With DFT (r2SCAN), we obtain for Nb21Sc6C26 [#225] an elastic shear modulus of 194 GPa and a Young modulus of 470 GPa.

With r2SCAN+rVV10, we obtain for SnSr3Se4 [#123] an elastic shear modulus of 29.1 GPa, a Young modulus of 72.8 GPa, a Poisson's coefficient ν of 0.25, a volumetric mass density of 4.89 g/cm³, a K of 48.5 GPa and an AU of 1.2.

With DFT (r2SCAN), we obtain for Be2Si2AsP3 [#5] an elastic shear modulus of 73 GPa and a Young modulus of 175 GPa.

Calculations on Ga2Sc3Ge3 [#108] with DFT (r2SCAN) yield an elastic shear modulus of 41.1 GPa, a Young modulus of 106 GPa, a Poisson's coefficient ν of 0.29, a volumetric mass density of 5.61 g/cm³, a K of 85.5 GPa and an AU of 0.35.

Calculations on Al8Ga3Sr3 [#71] with DFT (r2SCAN) yield an elastic shear modulus of 31.3 GPa, a Young modulus of 78.0 GPa, a Poisson's coefficient ν of 0.25, a volumetric mass density of 3.73 g/cm³, a K of 51.0 GPa and an AU of 0.23.

With r2SCAN+U, we obtain for IrFeO4 [#65] an elastic shear modulus of 98 GPa and a Young modulus of 257 GPa.

With DFT (r2SCAN), we obtain for W7Ti [#229] an elastic shear modulus of 133 GPa, a Young modulus of 347 GPa, a Poisson's coefficient ν of 0.30, a volumetric mass density of 17.5 g/cm³, a K of 295 GPa and an AU of 0.09.

With r2SCAN+rVV10, we obtain for C4H8N2O3 [P21] an elastic shear modulus of 13.3 GPa, a Young modulus of 34.4 GPa, a Poisson's coefficient ν of 0.29, a volumetric mass density of 1.66 g/cm³, a K of 23.2 GPa and an AU of 3.5.

With r2SCAN+U, we obtain for Ni(NO3)3 [Ima2] an elastic shear modulus of 7.7 GPa, a Young modulus of 20.8 GPa, a Poisson's coefficient ν of 0.36, a volumetric mass density of 1.97 g/cm³, a K of 24.1 GPa and an AU of 11.

With DFT (r2SCAN), we obtain for Zn4VHf [#216] an elastic shear modulus of 75.5 GPa, a Young modulus of 187 GPa, a Poisson's coefficient ν of 0.24, a volumetric mass density of 9.02 g/cm³, a K of 121 GPa and an AU of 0.00.

With DFT (r2SCAN), we obtain for Ta3Mo3N4 [P4mm] an elastic shear modulus of 179 GPa, a Young modulus of 455 GPa, a Poisson's coefficient ν of 0.27, a volumetric mass density of 12.7 g/cm³, a K of 329 GPa and an AU of 0.37.

With DFT (r2SCAN), we obtain for ZnSnF4 [P1] an elastic shear modulus of 15.8 GPa, a Young modulus of 39.3 GPa, a Poisson's coefficient ν of 0.24, a volumetric mass density of 4.94 g/cm³, a K of 24.7 GPa and an AU of 2.5.

With DFT (r2SCAN), we obtain for Sn4RuMn [#97] an elastic shear modulus of 59.9 GPa, a Young modulus of 149 GPa, a Poisson's coefficient ν of 0.24, a volumetric mass density of 8.71 g/cm³, a K of 96.5 GPa and an AU of 0.11.

Calculations on C8H16Ba2O14 [#2] with r2SCAN+rVV10 yield an elastic shear modulus of 13.2 GPa, a Young modulus of 35.1 GPa, a Poisson's coefficient ν of 0.33, a volumetric mass density of 2.63 g/cm³, a K of 29.8 GPa and an AU of 2.6.

With DFT (r2SCAN), we obtain for Ga2IrLa6 [#38] an elastic shear modulus of 15.0 GPa, a Young modulus of 40.9 GPa, a Poisson's coefficient ν of 0.36, a volumetric mass density of 7.33 g/cm³, a K of 50.0 GPa and an AU of 1.0.

Calculations on SnS [Cmc21] with r2SCAN+rVV10 yield an elastic shear modulus of 20.9 GPa, a Young modulus of 50.7 GPa, a Poisson's coefficient ν of 0.21, a volumetric mass density of 5.07 g/cm³, a K of 26.5 GPa and an AU of 1.4. Experimentally, SnS (Pnma) has a shear modulus of 23.11 GPa (polycrystal, 97% dense, ultrasonic speeds), a Young's modulus of 39.6 GPa (ultrasonic pulse echo) and a Poisson's ratio of 0.37 (ultrasonic pulse echo). Experimentally, SnS (alpha) has a bulk modulus of 36.6 GPa. Experimentally, SnS (orthorhombic, Pnma) has a density of 5.22 g/cm³ (298 K).

Calculations on Ca2SiO4 [#14] with DFT (r2SCAN) yield an elastic shear modulus of 44.8 GPa, a Young modulus of 116 GPa, a Poisson's coefficient ν of 0.30, a volumetric mass density of 3.04 g/cm³, a K of 95.6 GPa and an AU of 0.39. In experiments on it, the density is 3.28 g/cm³ (larnite (β), measured specific gravity) and the bulk modulus is 103 GPa (powder). In experiments on Ca2SiO4 (phase not stated), the Young's modulus is 140 GPa.

With DFT (r2SCAN), we obtain for Ca2ScTaO6 [P21/m] an elastic shear modulus of 96.7 GPa, a Young modulus of 243 GPa, a Poisson's coefficient ν of 0.26, a volumetric mass density of 5.46 g/cm³, a K of 166 GPa and an AU of 0.07.

Calculations on Ba2SiTe2S2 [#11] with r2SCAN+rVV10 yield an elastic shear modulus of 17 GPa and a Young modulus of 44 GPa.

With DFT (r2SCAN), we obtain for Mg5SeS4 [I4/mmm] an elastic shear modulus of 55 GPa and a Young modulus of 132 GPa.

With r2SCAN+rVV10, we obtain for VCuP2S6 [#1] an elastic shear modulus of 21.7 GPa, a Young modulus of 54.3 GPa, a Poisson's coefficient ν of 0.25, a volumetric mass density of 3.07 g/cm³, a K of 28.8 GPa and an AU of 3.7.

With DFT (r2SCAN), we obtain for Zn5YSr4 [#123] an elastic shear modulus of 21.2 GPa, a Young modulus of 52.4 GPa, a Poisson's coefficient ν of 0.24, a volumetric mass density of 4.60 g/cm³, a K of 33.0 GPa and an AU of 0.23.

Calculations on V2Ba3Se8 [#166] with r2SCAN+rVV10 yield an elastic shear modulus of 15.2 GPa, a Young modulus of 40.4 GPa, a Poisson's coefficient ν of 0.33, a volumetric mass density of 5.00 g/cm³, a K of 38.6 GPa and an AU of 0.62.

Calculations on Au3Sc2YSb4 [#122] with r2SCAN+rVV10 yield an elastic shear modulus of 39 GPa and a Young modulus of 103 GPa.

Calculations on TiCa7N6 [#72] with DFT (r2SCAN) yield an elastic shear modulus of 49.3 GPa, a Young modulus of 125 GPa, a Poisson's coefficient ν of 0.27, a volumetric mass density of 2.99 g/cm³, a K of 90.3 GPa and an AU of 0.26.

With r2SCAN+rVV10, we obtain for Rh2Ba2Sb [#15] an elastic shear modulus of 23.1 GPa, a Young modulus of 61.8 GPa, a Poisson's coefficient ν of 0.34, a volumetric mass density of 7.71 g/cm³, a K of 63.6 GPa and an AU of 0.21.

Calculations on Sn3Au2Pt [#167] with DFT (r2SCAN) yield an elastic shear modulus of 29.9 GPa, a Young modulus of 81.8 GPa, a Poisson's coefficient ν of 0.37, a volumetric mass density of 12 g/cm³, a K of 103 GPa and an AU of 0.63.

With DFT (r2SCAN), we obtain for In4YSr3 [#123] an elastic shear modulus of 19.9 GPa, a Young modulus of 50.5 GPa, a Poisson's coefficient ν of 0.27, a volumetric mass density of 5.35 g/cm³, a K of 36.3 GPa and an AU of 2.9.

With DFT (r2SCAN), we obtain for orthorhombic As2O5 an elastic shear modulus of 46.2 GPa, a Young modulus of 120 GPa, a Poisson's coefficient ν of 0.29, a volumetric mass density of 4.46 g/cm³, a K of 88.6 GPa and an AU of 3.8. In the lab, it shows a bulk modulus of 78.1 GPa. In the lab, As2O5 (phase not stated) shows a density of 4.32 g/cm³ (described as amorphous powder).

With DFT (r2SCAN), we obtain for Fe5MnTa2B2 [#127] an elastic shear modulus of 134 GPa, a Young modulus of 329 GPa, a Poisson's coefficient ν of 0.23, a volumetric mass density of 10.9 g/cm³, a K of 197 GPa and an AU of 0.27.

With DFT (r2SCAN), we obtain for Mn3V2Si [#65] an elastic shear modulus of 84.7 GPa, a Young modulus of 200 GPa, a Poisson's coefficient ν of 0.18, a volumetric mass density of 6.15 g/cm³, a K of 103 GPa and an AU of 0.69.

With DFT (r2SCAN), we obtain for Sr6CdZrB6O18 [#148] an elastic shear modulus of 41.5 GPa, a Young modulus of 105 GPa, a Poisson's coefficient ν of 0.27, a volumetric mass density of 4.45 g/cm³, a K of 75.5 GPa and an AU of 0.44.